Simulation summary

r²SCAN+rVV10 gives As₄Ba₃Cu₂Zn₂ (P3̄m1) a rms displacement at 298 K (Ba, c) of 0.094 Å, a rms displacement at 298 K (Ba, perpendicular to c) of 0.094 Å, a rms displacement at 298 K (Cu, c) of 0.102 Å, a rms displacement at 298 K (Cu, perpendicular to c) of 0.098 Å, a rms displacement at 298 K (Zn, c) of 0.103 Å and a rms displacement at 298 K (Zn, perpendicular to c) of 0.109 Å.
HSE06 + SOC predicts that holes in PtSiSb (Pbca) has a highest power factor over relaxation time (300 K) of 21 ×10¹⁰ W/(m K² s), a highest power factor over relaxation time (600 K) of 53 ×10¹⁰ W/(m K² s) and a highest power factor over relaxation time (900 K) of 74 ×10¹⁰ W/(m K² s).
r2SCAN predicts that In₃SeZr₅ (P6₃/mcm) has a field gradient Vzz (In) of 7.71 ×10²¹ V/m², a field gradient's asymmetry (In) of 0.40, a quadrupole coupling size (In) of 144 MHz, a highest NQR line (In) of 23.7 MHz, a field gradient Vzz (Se) of -7.44 ×10²¹ V/m² and a field gradient's asymmetry (Se) of 0.00.
r²SCAN+rVV10 gives Al2ZrS5 (P3m1) a density of 3.04 g/cm³, an energy above competing phases of 26 meV/atom and a cohesive energy of 5.04 eV/atom.
HSE06 + SOC gives electron transport in zirconium diphosphide (Pnma) a highest power factor over relaxation time (600 K) of 0.85 ×10¹⁰ W/(m K² s) and a highest power factor over relaxation time (900 K) of 4.3 ×10¹⁰ W/(m K² s).
r2SCAN predicts that MnB4 (Pnnm) (+2.25% uniaxial strain along [100], other dimensions held) has a reflectance at 589 nm of 39.39 %, a refractive index at 589 nm of 3.840, an extinction coefficient at 589 nm of 1.385, a refractive index at 193 nm of 2.088 and an extinction coefficient at 193 nm of 1.923.
r2SCAN predicts that vanadium (P6₃/mmc) has a unscreened plasma energy of free electrons of 2.45 eV, a least unscreened plasma energy over polarisations of 2.11 eV, a lowest plasmon of 11.22 eV, a plasmonic quality −ε1/ε2 at 633 nm of 0.20, a sunlight absorbed by an opaque piece of 36 % and a daylight through a 10 nm film of 14 %. Measurements on V (Im-3m) find a plasma energy of 5.16 eV (Drude fit by eye to infrared optical constants).
r2SCAN predicts that AgAlPd₆ (P4/mmm) has a nearest neighbours (Pd–Al) of 2.69 Å, a nearest neighbours (Pd–Pd) of 2.69 Å and a nearest neighbours (Pd–Ag) of 2.80 Å.
r²SCAN+U predicts that CoF₆LiSr (P2₁/c) has a mean phonon frequency (Li) of 346 cm-1, a mean phonon frequency (Sr) of 136 cm-1, a mean phonon frequency (Co) of 281 cm-1 and a mean phonon frequency (F) of 276 cm-1.
r²SCAN and r²SCAN+rVV10 predicts that S₃SbY (P2₁/m) has an electronic permittivity of 9.18, an ionic permittivity of 17.5, a refractive index of 3.03, a birefringence of 0.376, a reflectance below the gap of 0.254 and an electronic polarisability of 20.1 Å³ per formula unit.
r2SCAN gives Ba₃CaO₉Tc₂ (P3̄m1) a distance to the next valence band of its spin of 0.00 eV.
r2SCAN gives Al-doped hcp-Co at 800 K a free energy of segregation to grain boundaries of -0.147 eV, a segregation energy at the deepest site of -0.228 eV and a volume added per dissolved atom of 2.533 Å³.